First-principles data

NiVSi [No. 11] / r²SCAN / V 3d contribution to N(E$_F$) in states per eV per V atom: 1.02 / Ni 3d contribution to N(E$_F$) in states per eV per Ni atom: 0.39 / Si 3p contribution to N(E$_F$) in states per eV per Si atom: 0.11
AlNi$_3$Y$_2$Si$_4$ [No. 115] / r²SCAN / unscreened plasma energy of the conduction electrons: 4.54 eV / smallest principal value of unscreened ħω_p: 2.72 eV / position of the lowest plasmon resonance: 17.30 eV / solar absorptance at zero transmittance: 46 % / luminous transmittance of a 10 nm thick film: 25 % / width of the photon-energy range with hyperbolic dispersion: 0.00 eV
Si2H2Cl4 [P21/c], at 6 GPa / HISS / computed energy gap: 5.94 eV
GaIn$_4$Au$_3$Sr$_2$ [No. 115] / r²SCAN / width of the photon-energy range with hyperbolic dispersion: 0.00 eV / mean interband ε″ (800–2500 nm): 32
beta-NaFeO2-type GaLiS$_2$ / HSE / computed minimum direct energy gap: 4.25 eV / computed SOC-corrected band gap: 4.23 eV [measured: optical gap 4.02 eV (at 80 K, from a Tauc plot of absorption, on a single crystal), band gap 4.15 eV]
BiGa$_3$ [No. 99] / r²SCAN / interband imaginary permittivity ε″ at 0.5 eV: 63 / interband imaginary permittivity ε″ at 0.75 eV: 61 / interband imaginary permittivity ε″ at 1 eV: 49 / interband imaginary permittivity ε″ at 1.25 eV: 51 / interband imaginary permittivity ε″ at 1.5 eV: 60 / interband imaginary permittivity ε″ at 2 eV: 44
Cs5BaI8 [I-4] / r2SCAN+rVV10 / nearest-neighbour bond length d(Ba–I): 3.56 Å / nearest-neighbour bond length d(Cs–I): 3.76 Å
Al$_2$PdPtZr$_2$ [No. 187] / PET-OMAD-S (machine-learned potential) / elastic stiffness c44: 40.25 GPa / ν$_{VRH}$: 0.342 / isotropic aggregate V$_P$: 4.738 km/s / transverse acoustic velocity v$_T$ in polycrystalline form: 2.319 km/s / Debye temperature derived from elastic moduli: 302.7 K
(101)-oriented SnIn$_2$Se surface [No. 122], half a layer of In termination above Se, In and Sn / r2SCAN+rVV10 / direction-averaged surface stress (tensile positive): 0.9 N/m
monoclinic NaSbS2 [C2/c], at 300 K / r²SCAN / median free path of the heat carriers: 12 nm / v$_{median}$ of heat-carrying phonons: 1.7 km/s / median relaxation time of heat-carrying phonons: 6.2 ps
CBrN [No. 59] / DFT-LDA (remark: doubtful: it relaxed to a cell whose proportions differ from the given one's by over 8%) / lowest Γ-point phonon frequency excluding acoustic modes (imaginary reported as negative): 72.52 1/cm
UCr$_2$Rb$_2$S$_6$ [No. 12] / r2SCAN+rVV10 / elastic constant C$_{46}$: 7.8 GPa
ScBaSe$_2$F [No. 123], free carriers (electrons) / HSE06 + spin-orbit coupling / absolute Seebeck coefficient S(T = 600 K) at doping level N = 1e+18 cm⁻³: -502 uV/K / absolute Seebeck coefficient S(T = 600 K) at doping level N = 1e+19 cm⁻³: -307 uV/K / absolute Seebeck coefficient S(T = 600 K) at doping level N = 1e+20 cm⁻³: -134 uV/K
Sr2CaZn2Ge2 [R-3m] / r2SCAN+rVV10 / modulus of the calcium nuclear quadrupole coupling e²Qq/h: 0.066 MHz / highest Ca NQR frequency: 0.014 MHz / V$_{zz}$(Zn): 9.02 ×10²¹ V/m² / asymmetry parameter of the electric field gradient at Zn: 0.00 / modulus of the zinc nuclear quadrupole coupling e²Qq/h: 26.6 MHz / highest Zn NQR frequency: 7.98 MHz
Dy2Ni2Al [Immm] / r²SCAN / interband imaginary permittivity ε″ at 3 eV: 11 / interband imaginary permittivity ε″ at 5 eV: 5.8
C$_{17}$H$_{11}$N$_3$O$_3$ [No. 4] / r2SCAN+rVV10 / avg. Bader charge (C): 0.25 e / avg. Bader charge (H): 0.14 e / avg. Bader charge (O): -1.18 e / avg. Bader charge (N): -0.76 e
Cu$_{0.467}$Pd$_{0.533}$RhO$_2$ [No. 166], statistically disordered mixed crystal / r²SCAN / alloy mixing energy E$_{mix}$: 18.5 meV/atom / solid-solution interaction parameter W: 0.297 eV per shared site / D$_{calc}$: 7.72 g/cm^3 / relative volume deviation from Vegard's law: 0.2 %
(11$\bar{2}$0)-oriented SnPb$_4$S$_4$Te surface [No. 160], 4.2 Å slab / rSCAN / surface ionization energy: 4.73 eV
crystalline Ir$_3$Pt/a-ZrO$_2$ interface, interfacial oxygen 4.5 nm⁻² / r²SCAN (remark: a learned potential made the glass) / vacuum WF of the gate electrode with the dielectric removed: 6.295 eV / work of adhesion W$_{ad}$ for rigid separation: 1.683 J/m2
Ba6Te2Se3S [C2/m], (100) surface, ending in Ba2TeSe over Ba2SeS / r2SCAN+rVV10 / surface relaxation Δz of the outer Te atoms (relative to the slab center, outward positive): 0.11 Å / surface relaxation Δz of the outer Se atoms (relative to the slab center, outward positive): -0.12 Å
tetragonal GeO$_2$, nitrogen-on-oxygen substitution next to an oxygen vacancy / HSE (remark: N_O–v_O(+4) may not be converged) / μ$_{spin}$(q = +4): 1 μ_B
WTeS on Mo0.75W0.25Te2 / r2SCAN+rVV10 with HSE06 band edges / CBM of the top layer relative to the bottom layer: -0.624 eV
In3AlP4 [R-3m], (11-20) surface, 5.7 Å film / PET-OMAD-S (machine-learned potential) / specific surface energy: 0.87 J/m2
ZnCoSrP [No. 129] / r2SCAN+rVV10 (remark: metallic, and in good metals electrons carry most of the heat) / Pugh's ratio B/G: 3.19 / longitudinal sound velocity v$_L$: 4.03 km/s / v$_t$: 1.90 km/s / average sound velocity: 2.14 km/s / T$_{Debye}$: 235 K / κ$_L$,min: 0.60 W m-1 K-1